First-principles data

compound	symmetry	case	method	remark	result	measured
BiFeO4	I41md, tetragonal	(101) surface plane, Bi termination above O and Fe and, on the other side, O termination above BiO2, O and Fe	r2SCAN	-	mean surface energy 0.87 J/m²; mean tensile surface stress averaged over directions 1.9 N/m	-
ordered AlSb0.5P0.5	P-4m2, tetragonal	-	r²SCAN+rVV10 and r²SCAN	-	largest shear thickness coupling k2 0.1 %; largest clamped film e31f 0.07 C/m²; largest harvesting figure 0.05 GPa	-
W2TiMoS8	Pmm2, orthorhombic	neutral interstitial hydrogen (H(i)), 24-atom cell, from the pure elements	PET-MAD-S 1.6 (machine-learned potential)	doubtful: it includes the strain energy of another functional's geometry	formation energy 0.07 eV	-
Sc3Te2S2	C2/m	-	the bands' velocities (r²SCAN, with PBEsol's spin-orbit correction)	-	plasma energy in r2SCAN, with any correction for spin-orbit coupling 2.77 eV	-
AgNiF6	P21/c, monoclinic	at 300 K	r²SCAN+U	-	median free path (heat carriers) 24 nm; median speed (heat carriers) 3.1 km/s; median lifetime (heat carriers) 7.8 ps	-
LaScGe2O7	C2, monoclinic	at 300 K	r2SCAN	-	lattice thermal conductivity 3.7 W/(m K); isotopically pure lattice thermal conductivity 3.8 W/(m K); lattice thermal conductivity in 100 nm grains 2.8 W/(m K); lattice thermal diffusivity 1.7 mm²/s; isochoric heat capacity 2.26 MJ/(m³ K); heat capacity weighted anharmonic linewidth percent of frequency 2.3	-
C5H10N2O7P2	P-1, triclinic	-	r²SCAN+rVV10	-	volume 8.9 Å³ per atom	volume 9.14 Å³/atom (298 K, diffraction)
PdZrMoSe6	Cm, monoclinic	two-dimensional crystal, 2 layers	r²SCAN+D3(BJ)	-	density of states within about 0.2 eV of the Fermi level 0.262 states/eV per atom	-
CoO (cobalt(II) oxide)	C2/m, monoclinic	-	r²SCAN+U	not an altermagnet	spin polarisation of a current along its best direction 0.00 %; largest altermagnetic splitting 0.00 eV; mean altermagnetic splitting 0.000 eV	-
Ca4Ag2In	P63/mmc, hexagonal	-	r2SCAN	-	unscreened plasma energy of free electrons 2.77 eV; least unscreened plasma energy over polarisations 2.68 eV; lowest plasmon 10.13 eV; plasmonic quality −ε1/ε2 at 633 nm 1.2; sunlight absorbed by an opaque piece 33 %; daylight through a 10 nm film 50 %	-
Ba4BiSbO	I4mm, tetragonal	-	r²SCAN+rVV10	-	bulk over shear modulus 1.72; longitudinal sound speed 3.28 km/s; transverse sound speed 1.88 km/s; mean sound speed 2.09 km/s; Debye temperature 187 K; minimum lattice thermal conductivity 0.36 W/(m K)	-
Bi6NbO8Cl7	P21/m, monoclinic	-	r²SCAN+D4	-	net magnetic moment 0.00 μB per atom	-
Sc2AsS	P63/mmc, hexagonal	-	r2SCAN	-	electrons per atom (filled shells, S 3p) 4.8; band centre from the Fermi level (filled shells, S 3p) -4.89 eV	-
Ca2Pt3Si	P63/mmc, hexagonal	-	r2SCAN	-	states at the Fermi level 0.50 per eV per atom	-
K2MnV4O12	P21/c, monoclinic	-	r²SCAN+U	-	mean field temperature 9.6 K; Curie Weiss temperature 9.6 K	-
K4VBr6	R-3c, rhombohedral	-	r²SCAN+U+rVV10	-	Neel temperature 1.1 K; mean field temperature 1.4 K; Curie Weiss temperature 0.14 K; magnon bandwidth 0.37 meV	-
Rb2CdSnSe4	I-42m	-	r²SCAN+rVV10 shifted to the HSE06 gap	-	refractive index at long wavelengths 2.32; electronic permittivity 5.39; refractive index at 589 nm 2.49; birefringence at long wavelengths 0.206; birefringence at 589 nm 0.242; onset of direct absorption at 1 per μm 2.73 eV	-
EuBr2·6H2O	P321, trigonal	-	r²SCAN+rVV10	-	electron density of states mass 0.30 m_e; effective density of conduction states at 300 K 4.2e+18 per cm³; distance to the next conduction band of its spin 2.01 eV; distance to the conduction bottom of the other spin 0.05 eV; hole density of states mass 39 m_e; effective density of valence states at 300 K 6.1e+21 per cm³	-
Y2Co2B2C	C2/m, monoclinic	-	r2SCAN	-	band centre from the Fermi level (filled shells, C 2p) -4.21 eV	-
Ta4AlC2As	P-6m2	-	r2SCAN	-	electrons per atom (filled shells, As 4s) 1.5; band centre from the Fermi level (filled shells, As 4s) -12.40 eV; electrons per atom (filled shells, As 4p) 3.6; band centre from the Fermi level (filled shells, As 4p) -4.57 eV	-
Ca5Rh12Ga7	R-3m, rhombohedral	-	r2SCAN	-	plasma frequency 3.10 eV; rms Fermi velocity 3.27 ×10⁵ m/s; resistivity times mean free path 19.0 ×10⁻¹⁶ Ω m²; lowest plasma frequency 2.68 eV; highest plasma frequency 3.80 eV; resistivity times mean free path along best axis 13.6 ×10⁻¹⁶ Ω m²	-
CuZnW2O8	P1, triclinic	-	HSE06	-	electronic permittivity 4.70; refractive index 2.17; birefringence 0.206; reflectance below the gap 0.136; electronic polarisability 17.5 Å³ per formula unit	-
La3GeCl3	I4132	-	r²SCAN+rVV10	-	bulk modulus 36 GPa	-
ordered Cd0.2Zn0.8S0.6Se0.4	I-4m2, tetragonal	(100) surface plane, 3.9 Å film	r2SCAN	-	surface energy 0.37 J/m²	-
K2Ca(SO4)2	R-3m, rhombohedral	ion: Mn2+, site: Ca	a hybrid's calculation of manganese's light (HSE06 ΔSCF on r²SCAN+U's structure, scaled to measurement)	-	energy of Mn²⁺'s emission 2.27 eV	-
HgTi2O5	P-1, triclinic	gap: HSE06, wavelength: 589, thickness: 500	r²SCAN with independent particles and HSE06's gap	-	spread of the onset of absorption between polarisations 0.12 eV; absorption coefficient at 589 nm 0.00 per μm; limiting solar efficiency of a film 500 nm thick 0.0 %; electronic permittivity by independent particles 4.90; Abbe number 22.4	-
MnNpF6	Fm-3m, cubic	-	r²SCAN+U	-	net magnetic moment 0.00 μB per atom	-
Ba2TiSe4	P21/m, monoclinic	-	r²SCAN+rVV10	-	formation energy -1.97 eV per atom	-
GaTi4Te8	F-43m, cubic	-	HSE06	-	sizes of the largest moments within atomic spheres (Ti) 0.86 μB	-
Sr2Sc2O5	Cmcm, orthorhombic	-	r2SCAN	-	density 4.63 g/cm³; energy above competing phases 83 meV/atom; cohesive energy 6.29 eV/atom	-
double perovskite Sr2NiIrO6	P21/c, monoclinic	-	r²SCAN+U	-	bulk modulus 151 GPa	-
AgNiP4O12	C2/c, monoclinic	-	r²SCAN+U	-	elastic constant (C46) -9.7 GPa	-